First-principles data

When LiBO2 (P21/c) is measured, the optical gap is 7.56 eV (vacuum-UV transmission cutoff). With an optimally tuned hybrid, we obtain for γ-lithium metaborate a calculated bandgap of 11.10 eV.
With r2SCAN+rVV10, we obtain for tetragonal As2Mn4Te in I-4m2 a calculated bandgap of 0.36 eV.